cubic PoSe3 [Im-3m]
functional: PET-MAD-S 1.6 (machine-learned potential)
V/N: 26.0 A^3/atom

tetragonal CsGaF4 [P4/mmm]
functional: r2SCAN
V/N: 16.3 A^3/atom

RbAu3Se2 [P-3m1]
functional: r2SCAN
V/N: 29.7 A^3/atom
experiment: volume 28.17 Å³/atom (diffraction)

V(CO3)2 [I-42d]
functional: r²SCAN+U
V/N: 11.9 A^3/atom

MnFeSi2 [Fm-3m]
functional: r2SCAN
V/N: 10.3 A^3/atom

tetragonal MgCu2GeO4 [I-4]
functional: r2SCAN
V/N: 11.8 A^3/atom

orthorhombic ZrTiO3 [Pbca]
functional: r²SCAN+U
V/N: 12.0 A^3/atom

orthorhombic Pb3O2(CO3) [Pnma]
functional: r²SCAN+rVV10
V/N: 15.9 A^3/atom
experiment: volume 16.12 Å³/atom (diffraction)

tetragonal Y2CrPt3Ge4 [P-4m2]
functional: r2SCAN
V/N: 18.3 A^3/atom

rhombohedral Ga6AlP6Sb [R3m]
functional: PBEsol
V/N: 21.2 A^3/atom

PbAt2 [P63mc]
functional: r²SCAN+rVV10
V/N: 44.6 A^3/atom

tetragonal ordered Mg0.2Zn0.8Te [I-4]
functional: r2SCAN
V/N: 29.6 A^3/atom